Simulation summary

Within r2SCAN, hole self-trapping in AlZnON (No. 26) is found to have a polaron binding energy of 0.11 eV, a level position above the VBM of 0.70 eV, a lattice distortion energy of 0.59 eV and a migration barrier of 0.03 eV.
Bi4BaO9 (No. 13) was studied in r2SCAN, where its magnetic moment equals 0.00 μ_B/atom.
TaMnBa2O6 (No. 139) was studied in r²SCAN+U shifted to the HSE06 gap, where its calculated excess of the optical onset over the energy gap equals 0.45 eV, its direct absorption edge (α = 10 μm⁻¹) equals 4.52 eV, its coefficient of direct absorption for 589 nm light equals 0.00 per μm and its theoretical maximum power conversion efficiency of a 0.5 μm thick solar cell from direct absorption equals 3.9 %.
Within vdW-DF-cx, AlCu2Mo3 (No. 123) is found to have a D(E) averaged from about 0.2 eV below to about 0.2 eV above E_F of 0.575 states/eV per atom.
ZnO (F-43m) (+1.2% uniaxial strain along [001]) was studied in mBEEF, where its atomic volume equals 12.1 Å³ per atom. As measured, unstrained ZnO (P63mc) has a volume of 11.90 Å³/atom (298 K, diffraction).
Y2La2O (No. 123) was studied in r²SCAN+rVV10, from the optical spectrum, where its Drude plasma frequency equals 3.88 eV.
Within r²SCAN+rVV10, Ca6Sb3P (No. 14) is found to have a calculated lowest direct bandgap of 1.27 eV and a calculated fundamental gap including spin–orbit effects of 1.21 eV.
CaRbSbI6 (No. 149) was studied in r2SCAN, where its calculated bandgap equals 2.82 eV.
GdGaO3 (Pnma) was studied in r2SCAN, where its magnetic moment equals 0.00 μ_B/atom.
NpU2Rb3Se6 (No. 12) was studied in r²SCAN+rVV10 shifted to the HSE06 gap, where its refractive index for 589 nm light polarised at an angle of 14° to the b-axis equals 1.95, its refractive index n at 14° from [100] (λ = 589 nm) equals 2.03 and its refractive index at 589 nm normal to the ab plane equals 2.23.
Within PBEsol, GaNb2N (No. 194) is found to have a D(E) averaged from about 0.4 eV below to about 0.4 eV above E_F of 0.489 states/eV per atom.
AmCdBa2O6 (No. 225) was studied in r²SCAN shifted to the HSE06 gap, where its long-wavelength limit of the optical refractive index n_∞ equals 2.19, its ε_∞ equals 4.79, its n(589 nm) equals 2.29, its direct absorption edge (α = 1 μm⁻¹) equals 2.94 eV, its calculated excess of the optical onset over the energy gap equals 0.57 eV and its direct absorption edge (α = 10 μm⁻¹) equals 3.21 eV.
Within r2SCAN, SrRh2H7 (Cmmm) is found to have a volume-normalized absorption cross section of a small nanosphere in water (400–700 nm) of 35 μm²/μm³ and a volume-normalized absorption cross section of a small nanosphere in water (700–1350 nm) of 2.7 μm²/μm³.
P42/mnm IrO2(100) on F-43m SiC(110) was studied in r²SCAN+rVV10 (remark: this method failed a lab check: work of separation), where its W_sep equals 6.38 J/m².
Within PET-OMAD-S (machine-learned potential), Ga7P2AsSb4 (R3m) is found to have a compression modulus of 57 GPa.
Dy2HfS5 (Pnma) was studied in r2SCAN, where its single-axis rms displacement u_rms (Dy, 298 K) equals 0.079 angstrom, its single-axis rms displacement u_rms (Hf, 298 K) equals 0.071 angstrom and its single-axis rms displacement u_rms (S, 298 K) equals 0.080 angstrom.